Calculated properties

| crystal | symmetry | case | measured | theory | remark | result |
|---|---|---|---|---|---|---|
| amorphous Co88B12 | - | - | - | DFT-r2SCAN | a learned potential made the glass; this method failed its lab check | vibrational thermal conductivity at 300 K 0.96 W/(m K) |
| ordered Zr0.125Ti0.875N | Fm-3m | at 600 K | - | DFT-r2SCAN | - | frequency ω at which the normalized cumulative κL reaches 50% 129 cm⁻¹; frequency ω at which the normalized cumulative κL reaches 90% 185 cm⁻¹ |
| Sr2IrNi | R3m | - | - | r2SCAN+D3(BJ) | - | formation energy from the elements -0.17 eV atom⁻¹ |
| Ti2Ga3N5 | Imm2 | - | - | DFT-PBEsol | - | wavenumber of the lowest-lying optical phonon at the Brillouin zone centre (negative if imaginary) 106.2 cm⁻¹ |
| V2Mo3N6 | P6_3/mcm | - | - | DFT-r2SCAN | - | shear modulus 182 GPa; E 447 GPa |
| NbSe2 | P6_3/mmc | -1.5% uniaxial strain along [1-100] | unstrained NbSe2 (P-6m2): volume = 22.24 Å³/atom (diffraction) | rev-vdW-DF2 | - | cell volume per atom 21.2 Å³ per atom |
| V3Ni2 | I4/mmm | -1% uniaxial strain along [001] | - | PET-OMat-S (machine-learned potential) | - | wavenumber of the lowest-lying optical phonon at the Brillouin zone centre (negative if imaginary) 111.6 cm⁻¹ |
| Ni2VSb | Cmcm | - | - | DFT-r2SCAN | - | cell volume per atom 16.1 Å³ per atom |
| Co3Ir2 | P2/c | - | - | DFT-r2SCAN | - | cell volume per atom 12.5 Å³ per atom |
| Pb3MgSe2Te2 | R3m | - | - | DFT-PBEsol | - | wavenumber of the lowest-lying optical phonon at the Brillouin zone centre (negative if imaginary) 39.37 cm⁻¹; isotropic average of the lattice thermal conductivity tensor at 300 K 0.847 W/(m K); c-axis lattice thermal conductivity at 300 K 0.936 W/(m K); Tr(κL)/3 at 300 K with zero isotopic mass variance 0.848 W/(m K) |
| cubic TiW (100) [bcc (100)] grown on orthorhombic ScAlN2 (010) [wurtzite (10-10)] | - | - | - | r2SCAN+rVV10 | - | smallest cross-interface atomic separation 1.94 Å; interfacial dipole shift 1.80 eV |
| film of monoclinic GdNbO4 (010) on trigonal CaMg2As2 (0001) | - | - | - | r2SCAN+rVV10 with HSE06 band edges | 4f levels left out | hole barrier from GdNbO4 into CaMg2As2 -4.63 eV; electron barrier from CaMg2As2 into GdNbO4 -1.29 eV |
| LaY2P3 | Immm | - | - | DFT-r2SCAN | - | cell volume per atom 24.6 Å³ per atom |
| BaSe3 | P-421m | holes | - | HSE06 + SOC | - | Seebeck coefficient S at T = 600 K and doping concentration 1e+18 cm⁻³ 772 uV/K; Seebeck coefficient S at T = 600 K and doping concentration 1e+19 cm⁻³ 574 uV/K; Seebeck coefficient S at T = 600 K and doping concentration 1e+20 cm⁻³ 380 uV/K; Seebeck coefficient S at T = 600 K and doping concentration 1e+21 cm⁻³ 200 uV/K |
| Sr7In3N2 | Cmmm | - | - | DFT-r2SCAN | - | Sr-4d N(EF) per eV per Sr atom 0.35; In-5s N(EF) per eV per In atom 0.018; In-5p N(EF) per eV per In atom 1.03; N-2p N(EF) per eV per N atom 0.095 |
| Zr2Pd3Au3 | R32 | - | - | DFT-r2SCAN | - | shear modulus 29.5 GPa; E 83.7 GPa; ν 0.42; ρ 13 g/cm^3; incompressibility K 170 GPa; universal elastic anisotropy index 16 |
| Cs2Sc15In15Te32 | R-3m | - | - | r2SCAN+rVV10 | - | ρ 5.66 g/cm^3; decomposition energy ΔEd (compound minus competing phases) 76 meV atom⁻¹; cohesive energy 3.86 eV atom⁻¹; density of states at the Fermi level 0.11 per eV per atom |
| B3AsP2 | Cmc2_1 | hydrogen interstitial defect | - | r2SCAN, against HSE06's band edges | - | donor CTL below the CB minimum 1.14 eV; acceptor transition level relative to the valence band maximum 0.67 eV; depth of the defect's deepest level from the nearer band edge 0.67 eV; ΔE_form(H_i, q = +1) at the VBM 2.64 eV |
| MgO | - | interstitial platinum diffusion, q = 0 | - | DFT-r2SCAN | - | migration barrier for 3D percolation 0.92 eV |
| Fe6Ge2B | P-62m | (11-20) surface, ending in 2 Fe over Ge2B | - | DFT-r2SCAN | - | E_vac − EF 4.13 eV |
| Ni3Si4 | R-3m | substitutional tin on the silicon site (6-fold site), 1 in 16 | - | TM | - | near-Fermi-level density of states (DOS, window half-width ≈ 0.4 eV) 0.314 states/eV per atom |
| Fe2SeS | P4mm | at 300 K | - | r2SCAN+rVV10 | - | median vg (heat carriers, lowest-κ direction) 1.1 km/s; τ_median of heat carriers along the axis of smallest κ 40 ps |
| Ga16Al15Si2As31 | R3m | - | - | HSEsol | - | formation energy from the elements -0.47 eV atom⁻¹ |
| Nb5V | C2/m | - | - | DFT-r2SCAN | - | mean Bader atomic volume of niobium 18.1 Å^3; mean Bader atomic volume of vanadium 14.2 Å^3 |